| Compound | Symmetry | experiment | Functional | Remark | Result |
|---|---|---|---|---|---|
| K4Os2OCl10 | I4/mmm, no. 139 | - | r2SCAN+rVV10 | - | electric field gradient asymmetry η at the oxygen nucleus 0.00 |
| Sm2MnTiO6 | P2_1/c, no. 14 | - | r2SCAN+U and HSE06 | - | ν of the strongest IR band 349 cm^-1; intensity of the strongest infrared line 1458 km/mol; ΣI_IR 11279 km/mol; wavenumber of the highest-lying longitudinal polar phonon 681 cm^-1 |
| Au2ZnSnS4 | I-42m, no. 121 | - | DFT (r2SCAN) | without LO-TO splitting | ω_max(Γ) 323 cm^-1 |
| AgGaGeTe4 | I-4, no. 82 | - | hybrid DFT (HSE06) | - | theoretical VBM–CBM gap 1.1 eV |
| Sr3Fe2GaO9 | P-3m1, no. 164 | - | r2SCAN+U | - | position of the reflectivity dip 550 nm; reflectance at the dip minimum 19 % |
| beta-nickel diarsenate | - | - | r2SCAN+U | - | C11 185 GPa; C12 93.6 GPa; C13 107 GPa; C22 184 GPa; C23 117 GPa; C33 223 GPa |
| IrSbAs | P2_1/c, no. 14 | - | HSE06 + SOC | - | undoped electrical conductivity over relaxation time at 600 K 7.5e-05 ×10¹⁸ per Ω m s; undoped electrical conductivity over relaxation time at 900 K 0.0089 ×10¹⁸ per Ω m s |
| FeO (iron monoxide) | Cmcm, no. 63 | FeO (Fm-3m): ordered moment = 4.03 μB (for Fe, for the composition Fe₀.₉₉O, at 8 K, by neutron diffraction, on a powder) | PBEsol+SOC | - | density of states within about 0.4 eV of the Fermi energy 0.716 states/eV per atom; largest atomic spin magnetic moment 3.320 μB; max. abs. orbital moment on a single atom 0.064 μB |